First-principles data

When the vacancy–Li complex (V$_{\mathrm{Zn}}$–Li$_{\mathrm{Zn}}$) in wurtzite ZnO is calculated with hybrid DFT (HSE06) (remark: Li_Zn probably holds its hole too weakly here), the binding energy of the complex for (Li$_{\mathrm{Zn}}$-V$_{\mathrm{Zn}}$)$^{2-}$ formed from Li$_{\mathrm{Zn}}^{1-}$ + V$_{\mathrm{Zn}}^{1-}$ (positive if bound) is 0.01 eV and the binding energy of the complex for (Li$_{\mathrm{Zn}}$-V$_{\mathrm{Zn}}$)$^{3-}$ formed from Li$_{\mathrm{Zn}}^{1-}$ + V$_{\mathrm{Zn}}^{2-}$ (positive if bound) is -0.91 eV. When Cr$_{2}$CoNi$_{9}$ in No. 123 is calculated with DFT (r2SCAN), the Cr atomic magnetic moment μ(Cr) is 2.65 μ_B and the Co atomic magnetic moment μ(Co) is 2.17 μ_B. When a neutral vacancy on the Cu sublattice in Ti$_{2}$WCu in No. 123 (cell size N$_{atoms}$ = 32) is calculated with hybrid DFT (HSE06), the DOS within ~0.4 eV of E$_{F}$ is 0.751 states/eV per atom. We ran r2SCAN with HSE06 band edges on Ti on the Mg site in Cu$_{2}$MgTiS$_{4}$ in No. 121 and found that its double donor level (1+/2+) above E$_{v}$ is 0.74 eV, its double donor level (1+/2+) below E$_{c}$ is 1.21 eV, its donor level (0/1+) above E$_{v}$ is 1.53 eV, its donor ionization energy (0/1+) is 0.42 eV, its acceptor ionization energy (1−/0) is 1.88 eV and its acceptor level (1−/0) below E$_{c}$ is 0.07 eV. When Ag(111) in contact with MgTiO$_{3}$(0001) is calculated with r2SCAN+rVV10 (remark: this method failed a lab check: a work of adhesion's change between two substrates), the ideal work of separation is 0.72 J/m2, the min(W$_{sep}$, 2γ_metal) is 0.72 J/m2 and the equilibrium wetting angle θ$_{eq}$ is 115 °. When Sr$_{3}$Sc$_{2}$O$_{5}$Se in No. 123 is calculated with DFT (r2SCAN), the energy above hull (E$_{hull}$) is 27 meV atom⁻¹, the energy of cohesion is 6.01 eV per atom and the crystal density is 4.65 g/cm3. When C15H15FN2OS in Cc is calculated with hybrid DFT (HSE06), the calculated direct band gap is 3.34 eV and the calculated electronic band gap E$_{g}$ with SOC included is 3.30 eV. We ran DFT-LDA on In3GaP4 in I-42m and found that its calculated width of the largest electronic gap close to E$_{F}$ is 0.748 eV and its calculated gap between the highest occupied and lowest unoccupied levels is 0.748 eV. In experiments on In0.75Ga0.25P (P63mc), the band gap is 1.6 eV (nanostructure, 10 K, photoluminescence assigned to band-to-band emission). We ran r2SCAN+rVV10 on Pm-3m ZrRu(110) on P213 RuSi(110) (remark: this method failed a lab check: work of separation) and found that its ideal work of separation is 4.51 J/m2. When a vacancy on the vanadium sublattice in Sr$_{2}$V$_{2}$O$_{7}$ in No. 12 (growth conditions giving the lowest defect formation energy) is calculated with r2SCAN with HSE06 band edges, the E$_{form}$ at the VBM (q = 0) is 5.51 eV, the E$_{form}$ at the VBM (q = -1) is 8.26 eV, the E$_{form}$ at the VBM (q = -2) is 11.15 eV, the E$_{form}$ at the VBM (q = -3) is 15.14 eV and the E$_{form}$ at the VBM (q = -4) is 19.63 eV. We ran DFT (r2SCAN) on Mg$_{3}$Ni$_{2}$Ge$_{3}$ in No. 63 and found that its imaginary part of the dielectric constant due to interband transitions at 0.5 eV is 64, its imaginary part of the dielectric constant due to interband transitions at 0.75 eV is 50, its imaginary part of the dielectric constant due to interband transitions at 1 eV is 34, its imaginary part of the dielectric constant due to interband transitions at 1.25 eV is 22, its imaginary part of the dielectric constant due to interband transitions at 1.5 eV is 20 and its imaginary part of the dielectric constant due to interband transitions at 2 eV is 17. We ran DFT (r2SCAN) on an isolated Ga solute atom in Ti$_{4}$AlC$_{3}$ in No. 194 and found that its ΔH$_{sol}$(Ga) is -0.60 eV, its E$_{sol}$(Ga) at the solubility limit is 0.05 eV and its Ga impurity relaxation volume Ω$_{rel}$ is -1.0 Å3. When CaAg$_{2}$Se$_{2}$ in No. 164 is calculated with DFT (r2SCAN), the B/G is 2.38, the longitudinal sound velocity v$_{L}$ is 3.87 km s⁻¹, the transverse speed of sound is 2.01 km s⁻¹, the average elastic wave velocity v$_{m}$ is 2.25 km s⁻¹, the Debye characteristic temperature is 235 K and the κ$_{min}$ is 0.54 W/m-K. We ran DFT (r2SCAN) on Ba(BrO$_{3}$)$_{2}$·H$_{2}$O in No. 15 and found that its electron effective mass is 1.50 m0. When Mg$_{6}$InSn$_{5}$ in No. 71 is calculated with DFT (r2SCAN), the real permittivity ε′ at 633 nm is -4.1 and the Im(ε) at 633 nm is 18. When Cu$_{2}$GaAlTe$_{2}$Se$_{2}$ in No. 5 is calculated with DFT (r2SCAN), the electron effective mass is 0.12 m0. When SrFe$_{3}$O(PO$_{4}$)$_{3}$ in No. 11 is calculated with hybrid DFT (HSE06), the calculated band gap E$_{g}$ is 3.31 eV. When pucherite (BiVO$_{4}$) is calculated with DFT (r2SCAN), the square root of the per-axis mean-square displacement (MSD) of Bi at 298 K is 0.097 Å, the square root of the per-axis mean-square displacement (MSD) of V at 298 K is 0.078 Å and the square root of the per-axis mean-square displacement (MSD) of O at 298 K is 0.104 Å. When Pd$_{2}$Si in No. 225 is calculated with PBEsol+DMFT, the long-time d-shell moment in the paramagnet (maximum over sites) is 0.020 μ_B, the largest unscreened (instantaneous) d-shell local moment is 0.756 μ_B and the quasiparticle mass enhancement is 1.022. We ran DFT (r2SCAN) on Ba$_{3}$ZnRu$_{2}$O$_{9}$ in No. 164 and found that its density of states effective mass for electrons is 6.2 m0, its effective density of states at the conduction band edge at 300 K is 3.8e+20 cm⁻³, its splitting between the lowest CB and the next like-spin CB is 0.12 eV, its hole effective mass is 3.3 m0, its density of states effective mass of holes is 11 m0 and its effective density of states in the valence band at 300 K is 8.8e+20 cm⁻³. We ran r2SCAN with HSE06's shift on amorphous Ge10Sb8Te82 (remark: a learned potential made the glass) and found that its index of refraction at 1550 nm is 4.788. We ran Boltzmann equation in r2SCAN on Ba$_{3}$TeO$_{6}$ in No. 14 (temperature: 300) and found that its average lattice thermal conductivity at 300 K (r2SCAN) is 0.66 W/m-K, its lowest directional κ$_{L}$ at 300 K (r2SCAN, phonon BTE) is 0.57 W/m-K, its lattice thermal conductivity anisotropy ratio κ$_{max}$/κ$_{min}$ at 300 K (BTE, r2SCAN) is 1.32, its r2SCAN BTE mode-averaged phonon linewidth normalized by frequency at 300 K is 7.32 % and its wave-like tunneling fraction of the lattice thermal conductivity at 300 K from the Boltzmann transport equation with r2SCAN is 61.21 %. We ran r2SCAN+rVV10 on CsK$_{2}$AsS$_{4}$ in No. 121 and found that its formation enthalpy is -1.01 eV per atom. We ran DFT (r2SCAN) on clinokurchatovite (CaMgB$_{2}$O$_{5}$) and found that its B/G is 1.82, its longitudinal sound velocity v$_{L}$ is 7.99 km s⁻¹, its transverse speed of sound is 4.50 km s⁻¹, its average elastic wave velocity v$_{m}$ is 5.00 km s⁻¹, its Debye characteristic temperature is 688 K and its κ$_{min}$ is 2.0 W/m-K. We ran r2SCAN+D3(BJ) on HfPt$_{3}$S$_{8}$ in No. 164 ((0001)-plane biaxial strain: +3%, cell clamped out of plane) and found that its calculated minimum direct energy gap is 1.165 eV. We ran r2SCAN with hybrid band edges on an a-Hf$_{0.7}$Zr$_{0.3}$O$_{1.45}$N$_{0.36}$/GaN stack (remark: a learned potential made the glass) and found that its valence band offset (barrier for holes from GaN into Hf$_{0.7}$Zr$_{0.3}$O$_{1.45}$N$_{0.36}$) is 0.30 eV. When Cd$_{4}$Te$_{3}$Se in No. 121 is calculated with r2SCAN+rVV10, the net magnetic moment μ is 0.00 μ_B/atom. We ran DFT (r2SCAN) on Ba3Cu2Au4 in C2/m and found that its DOS at E$_{F}$ with SOC is 0.36 per eV per atom. We ran DFT (r2SCAN) on a randomly mixed alloy of Y$_{0.476}$Hf$_{0.524}$NiAl in No. 189 and found that its energy of mixing is 17.6 meV atom⁻¹, its regular-solution coefficient of the mixing energy is 0.212 eV per shared site, its crystal density is 7.39 g/cm3 and its volume in excess of the Vegard's law prediction is -0.3 %. When Pd$_{3}$Cu$_{2}$Ag in No. 123 is calculated with DFT (r2SCAN), the 450 nm reflectance is 53 %, the 550 nm reflectance is 60 %, the 633 nm reflectance is 61 % and the 650 nm reflectance is 62 %. We ran DFT (r2SCAN) on K$_{2}$P$_{3}$ in No. 70 and found that its crystal density is 1.97 g/cm3, its energy above the convex hull of competing phases is -36 meV atom⁻¹ and its energy of cohesion is 2.94 eV per atom. We ran r2SCAN+rVV10 on VSeCl in No. 12 and found that its calculated direct band gap is 0.71 eV.